Calculated properties

Zn3Se2S in Cc, F_S, optimal growth conditions for forming the defect by r²SCAN with HSE06 band edges => formation energy at the VBM for charge state +1 -0.29 eV, formation energy at the VBM for charge state 0 2.20 eV, formation energy at the VBM for charge state -1 3.93 eV
SnCo2La2C in Immm by r²SCAN + spin-orbit coupling => orbital magnetic moment of cobalt with spins along the b axis 0.065 Bohr magnetons, orbital moment μ_L of Co for spins parallel to the a axis 0.058 Bohr magnetons
NiCaNa in P-3m1 by r2SCAN meta-GGA => average Na Bader charge 0.31 e, average Ca Bader charge 0.84 e, average Ni Bader charge -1.15 e
W7MoS16 in R3m by HSE06+D3 => theoretical density 7.85 g/cm³, energy relative to competing phases 0 meV/atom
Ga2AgCuBr8 in C2, P = 4.5 GPa by r2SCAN meta-GGA => V/N 25.5 Å³/atom
I-42d ZnSiAs2(100) on P-4m2 AlInP2(001) [zincblende (100)], fit 4 by r²SCAN+rVV10 => minimum distance across the interface 2.34 angstrom, interface dipole energy -0.37 eV
V2BaTeO8 in P2_1/c by r2SCAN meta-GGA => elastic modulus c46 -1.6 GPa
SrBi3 in Immm by r²SCAN+rVV10 => calculated electronic band gap E_g with SOC included 0.00 eV [experimental value: SrBi3 (L1_2, Pm-3m): band gap 0 eV (a metal, no gap)]
CdCu2GeSe2S2 in Fmm2, Mg_Cu, optimal growth conditions for forming the defect by r²SCAN with HSE06 band edges => formation energy for E_F in the middle of the band gap 0.56 eV
MnGeSe3 in R-3, absolute temperature 600 K by r²SCAN+rVV10 (remark: metallic, and in good metals electrons carry most of the heat; the lattice part leaves out scattering by electrons, so may be too high) => grain-interior phonon thermal conductivity parallel to a at 100 nm grain size 2.1 W m⁻¹ K⁻¹, κ_L along b in a single 100 nm grain 2.1 W m⁻¹ K⁻¹, phonon thermal conductivity in the c direction inside one 100 nm grain 0.42 W m⁻¹ K⁻¹
Ni2PdRuSi2 in P4mm by r2SCAN meta-GGA => ΔH_f -0.55 eV atom⁻¹
rock salt PrAs by r²SCAN+rVV10 => V/N 27.9 Å³/atom [experimental value: volume 26.96 Å³/atom (diffraction)]
Zr6SrO2F22 in P6_3mc, small electron polaron by r2SCAN meta-GGA (remark: The perfect crystal gains by a distortion that a defect or a carrier set off in another calculation, so it is probably unstable at 0 K, and these numbers are for the undistorted form) => self-trapping energy 1.08 eV, energy level below the conduction band minimum 2.38 eV, lattice distortion energy 1.30 eV, barrier height for site-to-site hopping 0.26 eV
In5Pd3Ba2 in Ibam by r2SCAN meta-GGA => plasma energy 3.20 eV, rms band velocity at the Fermi level 4.29 ×10⁵ m/s, ρλ 22.6 ×10⁻¹⁶ Ω m², lowest plasma frequency ω_p 2.68 eV, max. plasma freq. 3.60 eV, ρλ along the most favorable axis 17.0 ×10⁻¹⁶ Ω m²
CuAgScY in P4mm, Y_Sc⁰, 32-atom supercell, elemental reference states by r2SCAN meta-GGA => formation energy 0.08 eV
ZnMg3SeTe2S in Pm by DFT (PBEsol) => calculated E_gap 1.43 eV
Cr5LiTe8 in F-43m by r²SCAN+rVV10 => density of electronic states at ε_F 0.18 per eV per atom
BP(110)/ZrCoBi(110) heterojunction by r²SCAN+rVV10 with HSE06 band edges => band offset VBM(BP) − VBM(ZrCoBi) 0.44 eV, band offset CBM(BP) − CBM(ZrCoBi) 1.09 eV
InNiCoZr in F-43m by r2SCAN meta-GGA => perceptual lightness L* 74, CIELAB a* 13, b* (CIELAB color) 7, chroma in the CIE L*a*b* colour space 15
GaAg4Sc5 in P4/mmm by r2SCAN meta-GGA => perceptual lightness L* 71, CIELAB a* 5, b* (CIELAB color) 2, chroma in the CIE L*a*b* colour space 5
monazite-type PbSeO4 by r2SCAN meta-GGA => elastic modulus c46 -6.6 GPa
C5H15NO6P2 in P-1 by r²SCAN+rVV10 => m_e* at 9° from the ab-plane normal 0.64 m0, m_e* at 11° from the (010) plane normal 0.84 m0, effective mass m_n* for electrons 6° away from the a axis 1.0 m0
RuMgO4 (001) in P2/c, film thickness 5.0 Å by HSE06 hybrid DFT => calculated E_gap 1.31 eV
Cm(IO3)3 in P21/c by r2SCAN meta-GGA => shortest I–O bond length 1.79 angstrom, Cm–O nearest-neighbor distance 2.33 angstrom
C20H16Cd2N10O16 in P-1 by r²SCAN+rVV10 shifted to the HSE06 gap => n(0) 1.88, electronic contribution to the dielectric constant 3.53, n(589 nm) 1.99, static electronic birefringence 0.522, birefringence Δn at 589 nm 0.678, Abbe number (ν_d) 7.6
Ba2Y2O5 in C2/m, Mg on Y's site by r²SCAN with HSE06 band edges => spectral width of the emission at T = 300 K (e⁻ capture, initial q = 0) 0.67 eV
elpasolite-type GaNaK2F6 in Fm-3m by r2SCAN meta-GGA => elastic modulus c11 106 GPa, elastic modulus c12 26.1 GPa, elastic modulus c44 26.4 GPa
Cu3Mg2P in P6_3/mmc, C_P, sublattice concentration 1/6 by r2SCAN meta-GGA => length of lattice vector a 4.953 angstrom, c lattice constant 7.656 angstrom, average distance from the dopant site to its 6 nearest neighbors 2.247 angstrom, change in average atomic volume -1.964 %
V2NAs in P63/mmc by PET-OMat-S (machine-learned potential) => ΔH_f -0.79 eV atom⁻¹
CoTlO2 (110) in Cmc2_1 by r2SCAN meta-GGA => specific surface energy 0.35 J m-2
Ta7Ti3 in C2/m by r2SCAN meta-GGA => V/N 17.8 Å³/atom
Au8V in I4/mmm by r2SCAN meta-GGA => elastic modulus c11 164 GPa, elastic modulus c12 130 GPa, elastic modulus c13 142 GPa, elastic modulus c33 160 GPa, elastic modulus c44 31.7 GPa, elastic modulus c66 15.5 GPa